Calculated properties

Calculations on Pb2HfO6 (P21/c) with DD-r2SCANH with spin-orbit coupling yield a computed energy gap of 2.30 eV.
With BLYP, we obtain for Ir2Pd2CoNi3Si4 (Fmm2) (+2.25% shear strain between [010] and [100]) a computed energy gap of 0.00 eV.
Calculations on HfZrTaNbSn2 (C2) with HSE06 yield a computed energy gap of 0.00 eV.
Calculations on ZnTa2N4 (Fd-3m) with HISS yield a computed energy gap of 1.66 eV.
With HSE06, we obtain for Ba6Sc2Ti4O17 (P6_3/mmc) a computed energy gap of 4.21 eV.
Calculations on SrAl2SiO3N2 (P212121) with HSE06 yield a computed energy gap of 5.26 eV.
With LDA, we obtain for Ba2PtFeZn6 (Fm-3m) (at 4 GPa) a computed energy gap of 0.00 eV.
With r2SCAN, we obtain for V2MnIr3 (Cmmm) a computed energy gap of 0.00 eV.
With GW (G0W0 from r2SCAN), we obtain for InGa2N3 (Cmc21) a computed energy gap of 2.28 eV.
Calculations on Cu2MoBr6 (R-3) with SOGGA yield a computed energy gap of 0.00 eV.
Calculations on Cu2CdGeTeSe3 (Cm) with B3LYP yield a computed energy gap of 0.84 eV.
Calculations on CsInO2 (R-3m) with HSE06 yield a computed energy gap of 3.61 eV.
With HSE06@PBE, we obtain for AgAlSTe (C2) (I212121 order) a computed energy gap of 1.90 eV.
With r2SCAN, we obtain for Pd3AuSn2 (Pmc2_1) a computed energy gap of 0.00 eV.
Calculations on α-MoO3 (Pnma) (-0.8% biaxial strain in the (100) plane) with HSE06 yield a computed energy gap of 3.08 eV. Experiment gives unstrained MoO3 (orthorhombic alpha-MoO3, Pnma) a band gap of 3.2 eV.
With HSE06, we obtain for SrMgGa4 (P6/mmm) a computed energy gap of 0.00 eV.
With r2SCAN, we obtain for Zr2Be2Zn (P4/mbm) a computed energy gap of 0.00 eV.
Calculations on Nb2PdSe4 (C2/m) with HISS yield a computed energy gap of 0.00 eV.
Calculations on Mn2GeSn (P4/mmm) (on the lattice of Mn2GeAl) with HSE06 yield a computed energy gap of 0.00 eV.
Calculations on NbFeGe (Pnma) with r2SCAN yield a computed energy gap of 0.00 eV.
With HSE06, we obtain for Rb2SeI4 (I4/mmm) (with the lattice vectors of K2SeI4) a computed energy gap of 2.46 eV.
With PBEsol+DMFT, we obtain for LaY2Co4Ga2 (C2/m) (under uniaxial strain of +2.25% in the [001] direction) a computed energy gap of 0.00 eV.
With rVV10, we obtain for Cs2CuNbSe4 (Fddd) a computed energy gap of 1.59 eV.
Calculations on NaSr2Nb3O10 (P4/mmm) with PBEsol yield a computed energy gap of 1.53 eV.